Simulation summary

compound & symmetry & system & functional & remark & result & observed \\
\hline
tetragonal HgLi2Te2 & I4/mmm & - & DFT-PBEsol & - & lowest q = 0 optical phonon frequency ν_opt (minus sign if imaginary) -38.45 1/cm; E_onset (α = 10 μm⁻¹) 2.224 eV; R(589 nm) 29.88 %; real refractive index (589 nm) 3.365; Im(ñ) at 589 nm 0.376; real refractive index (193 nm) 1.244 & - \\
tetragonal Ba2HfS4(001)/tetragonal Zr3GeO8(001) junction & - & - & r2SCAN+rVV10 & - & interfacial work of separation 0.883 J/m2; shortest film–substrate distance 2.76 Å; interfacial dipole -1.47 eV & - \\
LaAg5 & P6/mmm & - & DFT-r2SCAN & - & absorptive part of the interband relative permittivity at 0.5 eV 74; absorptive part of the interband relative permittivity at 0.75 eV 59; absorptive part of the interband relative permittivity at 1 eV 35; absorptive part of the interband relative permittivity at 1.25 eV 19; absorptive part of the interband relative permittivity at 1.5 eV 11; absorptive part of the interband relative permittivity at 2 eV 9.2 & - \\
wurtzite ZnO & P63mc & Ge on Zn's site, in the growth that favours it most & r2SCAN with HSE06 band edges & further charges may be stable & defect formation energy at the valence band maximum (q = +2) -3.88 eV & - \\
C14 Laves phase Mg2Dy & - & - & DFT-r2SCAN & - & second-order elastic constant C11 81.3 GPa; second-order elastic constant C12 30.8 GPa; second-order elastic constant C13 22.6 GPa; second-order elastic constant C33 90.1 GPa; second-order elastic constant C44 21.4 GPa & - \\
cubic RhSr2 & Fm-3m & (331) surface plane & DFT-r2SCAN & - & γ_surf 0.52 J/m2 & - \\
orthorhombic IrSr2BaO5 & Immm & - & DFT-HSE06 & - & calculated VBM–CBM gap 1.34 eV & - \\
Ca2Ni4AlSn3 & P-4m2 & - & DFT-r2SCAN & - & absorptive part of the interband relative permittivity at 0.5 eV 87; absorptive part of the interband relative permittivity at 0.75 eV 39; absorptive part of the interband relative permittivity at 1 eV 24; absorptive part of the interband relative permittivity at 1.25 eV 16; absorptive part of the interband relative permittivity at 1.5 eV 13; absorptive part of the interband relative permittivity at 2 eV 12 & - \\
monoclinic Na2Sb4O7 & C2/c & - & DFT-r2SCAN & - & isochoric specific heat capacity (298 K) 0.409 J/(g K) & - \\
CsCl-type InRh & - & - & OFR2 & - & average volume per atom 16.3 A^3/atom & volume 16.32 Å³/atom (diffraction) \\
orthorhombic AlCrS3 & Cmc21 & - & HLE17 & - & me* 0.80 m0 & - \\
anatase TiO2 & I41/amd & substitutional Sr impurity at the Ti site & DD-RSH-CAM & further charges may be stable & ZPL position for electron capture by a center of charge -1 2.46 eV; reorganisation energy λ for electron capture by a centre of charge -1 1.85 eV; average phonon energy for electron capture in charge state -1 53 meV; lower-bound estimate of the Huang–Rhys parameter S for electron trapping in charge state -1 35.3; classical barrier height Eb for radiationless electron capture at defect charge -1 0.05 eV & - \\